compound & space group & method & result & measured \\
\hline
double perovskite Cs2NaFeCl6 & Fm-3m & HSEsol & calculated minimum direct energy gap 3.10 eV & band gap 2.07 eV \\
MgGeSe$_{2}$ & No. 164 & HSE06 hybrid DFT & calculated minimum direct energy gap 1.35 eV; calculated band gap including spin-orbit coupling 1.33 eV & - \\
Cs$_{2}$Rb$_{3}$IrO$_{6}$ & No. 12 & HSE06 hybrid DFT & calculated minimum direct energy gap 1.03 eV & - \\
CaZn2(OH)6·2H2O & P21/c & r2SCAN meta-GGA & calculated minimum direct energy gap 4.09 eV & - \\
Mn2FeF6 & P42/mnm & HSE06 hybrid DFT & calculated minimum direct energy gap 3.55 eV & - \\
Na$_{2}$Cu$_{3}$O$_{4}$ & No. 12 & HSE06 hybrid DFT & calculated minimum direct energy gap 2.83 eV & - \\
Sr$_{2}$BiTaO$_{6}$ & No. 12 & r2SCAN meta-GGA & calculated minimum direct energy gap 2.87 eV; calculated band gap including spin-orbit coupling 2.15 eV & - \\
C$_{18}$H$_{17}$BrOTi & No. 2 & r2SCAN+rVV10 & calculated minimum direct energy gap 2.54 eV & - \\